When AgTe<sub>2</sub>F<sub>11</sub> [Ima2] is calculated with r2SCAN, the average Bader charge of Ag is 0.86 e, the average Bader charge of Te is 3.32 e and the average Bader charge of F is -0.68 e.
When Pb<sub>3</sub>Zn<sub>2</sub>O<sub>8</sub> [C2/m] is calculated with a photodiode's simulation (drift-diffusion, with HSE06's gap and AMSET on r²SCAN's bands), the photodetector bandwidth is 9.13 GHz, the bandwidth-efficiency product (BEP) is 9.13 GHz, the J<sub>sat</sub> is 782.5 A/cm² and the QE at 355 nm is 100 %.
When Y<sub>4</sub>W<sub>2</sub>Zn<sub>3</sub>C<sub>3</sub> [C2/c] is calculated with r2SCAN, the 2p orbital population per C atom (occupied states) is 3.3 and the E<sub>F</sub>-referenced center of mass of the occupied C 2p partial DOS is -3.56 eV.
When LaInO3 (Pnma) is measured, the volume is 13.97 Å³/atom (295 K, diffraction). We ran r2SCAN on LaInO<sub>3</sub> (lanthanum indium oxide) [P6<sub>3</sub>/mmc] and found that its volume is 15.7 Å^3/atom.
When ScPdCuNi3 [R3m] is calculated with PET-OMat-S (machine-learned potential), the G<sub>VRH</sub> is 70.95 GPa, the modulus of elasticity (Hill average) is 184.5 GPa, the highest Γ-point phonon frequency of the simulation cell is 359.5 cm⁻¹, the ScPdNi<sub>4</sub>–ScPdCu<sub>4</sub> mixing energy (F-43m endmembers as reference) is 1.255 meV per atom, the Poisson's ratio (Hill) is 0.300 and the speed of sound (longitudinal, polycrystalline) is 5.489 km s⁻¹.
We ran r²SCAN+rVV10 with HSE06 band edges on Zr at the Ac position in AcBi<sub>3</sub>S<sub>6</sub> [P2<sub>1</sub>/m] and found that its transition level ε(0/+1) measured from the VBM is 2.03 eV and its transition level ε(0/+1) measured down from the CBM is 0.01 eV.
We ran r²SCAN, intrinsic part, bands filled at 300 K on BiPtSe [P2<sub>1</sub>3] (remark: two meshes differ by 33) and found that its collinear spin Hall conductivity from r2SCAN with spins parallel to the spin current is 39 ħ/e S/cm.
We ran r²SCAN + SOC on Ca<sub>6</sub>Ge<sub>2</sub>O [Fm-3m] (remark: The undoped crystal's own electrons and holes change the coefficient by 10 μV/K or more up to 10¹⁹ per cm³ at 600 K and up to 10²⁰ at 900 K, and the second set's often at heavier doping and lower temperature too. Those values, of which some even have their sign reversed, hang on the gap, and on giving electrons and holes the same relaxation time. r2SCAN usually makes a gap too narrow. HSE06 gives these bands a gap of 0.79 eV) and found that its undoped Seebeck coefficient at 300 K in the density-of-states scattering model is -872 uV/K, its undoped Seebeck coefficient at 600 K in the density-of-states scattering model is -413 uV/K and its undoped Seebeck coefficient at 900 K in the density-of-states scattering model is -266 uV/K.
When Pt<sub>5</sub>B<sub>2</sub> [C2/c] is calculated with r2SCAN, the a-axis lattice constant is 13.71 Å, the b-axis lattice constant is 4.795 Å, the c is 5.870 Å, the D<sub>calc</sub> is 17.63 g cm⁻³, the mean nearest-neighbour (NN) spacing is 2.125 Å and the angle β between the conventional lattice vectors a and c is 103.2 deg.
We ran r²SCAN+U+rVV10 on Na<sub>2</sub>V<sub>3</sub>Br<sub>8</sub> [R-3m] and found that its energy offset ΔE to the next same-spin valence band is 0.00 eV.
When La<sub>4</sub>AuIn<sub>12</sub> [Im-3m] is calculated with r2SCAN, the computed E<sub>g</sub> (with SOC) is 0.00 eV.
When Hf<sub>2</sub>ZrCoCu<sub>2</sub>Al<sub>3</sub> [Amm2] is calculated with r2SCAN, the ε<sub>2</sub>^inter(3 eV) is 15 and the ε<sub>2</sub>^inter(5 eV) is 8.2.
We ran r²SCAN+rVV10 with HSE06 band edges on monolayer Sb<sub>2</sub>Te<sub>3</sub>/NbSe<sub>2</sub> (remark: this method failed a lab check: a barrier's change between two contacts, against spectra) and found that its Schottky barrier Φ<sub>n</sub> is 0.542 eV and its Schottky barrier Φ<sub>p</sub> is 0.192 eV.
When K4H2ClBr [P2/m] (at 6 GPa) is calculated with PET-OMAD-S (machine-learned potential), the volume is 21.6 Å^3/atom.
When AgSc<sub>2</sub>S<sub>4</sub> [Fd-3m] is calculated with r2SCAN, the 11 component of the elastic stiffness tensor in Voigt notation is 85.9 GPa, the 12 component of the elastic stiffness tensor in Voigt notation is 65.3 GPa and the 44 component of the elastic stiffness tensor in Voigt notation is 22.1 GPa.
When monoclinic boron trisulfide is calculated with B3LYP (remark: it relaxed far from the starting structure), the computed E<sub>g</sub> (direct) is 4.12 eV.
We ran HSEsol+SOC on Ru<sub>3</sub>PtNiAl<sub>5</sub> [P4mm] (+1.5% shear, axes [001] and [100]) and found that its computed energy band gap is 0.00 eV.
When Fr<sub>2</sub>NaInAs<sub>2</sub> [Ibam] is calculated with r²SCAN+rVV10, the EFG tensor eigenvalue V<sub>zz</sub> for In is -0.86 ×10²¹ V/m², the (V<sub>xx</sub> − V<sub>yy</sub>)/V<sub>zz</sub> at the In site is 0.40, the In NQCC (absolute value) is 16.1 MHz, the highest In NQR frequency is 2.65 MHz, the EFG tensor eigenvalue V<sub>zz</sub> for As is -13.3 ×10²¹ V/m² and the (V<sub>xx</sub> − V<sub>yy</sub>)/V<sub>zz</sub> at the As site is 0.01.
We ran r²SCAN and r²SCAN+rVV10 on InGaS<sub>3</sub> [Cmc2<sub>1</sub>] (remark: signs depend on the cell's orientation) and found that its ionic part of the EO coefficient r<sub>23</sub> is -2.07 pm/V, its ionic part of the EO coefficient r<sub>33</sub> is 0.37 pm/V, its ionic part of the EO coefficient r<sub>13</sub> is -0.27 pm/V, its ionic part of the EO coefficient r<sub>42</sub> is 0.04 pm/V and its ionic part of the EO coefficient r<sub>51</sub> is 0.82 pm/V.
When a (10-11)-oriented surface of LaAl<sub>2</sub>Ge<sub>2</sub> [P-3m1] (Al termination above Ge) is calculated with r2SCAN, the Al surface-atom displacement along the outward normal, referenced to the slab center is -0.55 Å.
When O vacancy in BaGeTeO6 [P-6c2] is calculated with r²SCAN with HSE06 band edges (remark: further charges may be stable), the transition level ε(+1/+2) measured from the VBM is 2.16 eV, the transition level ε(+1/+2) measured down from the CBM is 2.79 eV, the transition level ε(0/+1) measured from the VBM is 2.33 eV and the transition level ε(0/+1) measured down from the CBM is 2.62 eV.
When BaNp<sub>2</sub>F<sub>8</sub> [C2/m] is calculated with r²SCAN+U, the E above hull is 33 meV per atom and the D<sub>calc</sub> is 7.32 g cm⁻³.
We ran RPBE on Ag<sub>5</sub>Sn<sub>2</sub> [C2/c] (remark: +0.40 eV on another face) and found that its *OH adsorption energy ΔE from RPBE is 0.61 eV.
When Co<sub>2</sub>NiCu<sub>2</sub> [R-3m] is calculated with PBEsol (remark: without LO-TO splitting), the highest optical phonon frequency at Γ is 287 cm⁻¹.